First-principles data

inverse spinel NiAl<sub>2</sub>O<sub>4</sub> [Imma], V<sub>Al</sub><sup>0</sup> center (6-fold site), 28-atom cell by HSE06 => theoretical largest E<sub>g</sub> near the Fermi energy 0.954 eV, theoretical gap between the highest occupied and lowest unoccupied levels 0.277 eV, total spin magnetic moment of the cell 5 Bohr magnetons, largest local magnetic moment (spin contribution) 1.222 Bohr magnetons [observed: undoped NiAl2O4 (spinel, Fd-3m): optical gap = 3.34 eV (ceramic, 298 K, direct-transition plot, UV-Vis absorption)]
cubic Ba<sub>2</sub>ZrSnO<sub>6</sub> [Fm-3m], Li<sub>i</sub><sup>0</sup> center, 40-atom cell by HSE06 => theoretical largest E<sub>g</sub> near the Fermi energy 5.519 eV, theoretical gap between the highest occupied and lowest unoccupied levels 0.000 eV [observed: undoped BaZr0.5Sn0.5O3 (alloy, Pm-3m): band gap = 4.2 eV (UV-vis diffuse reflectance at room temperature)]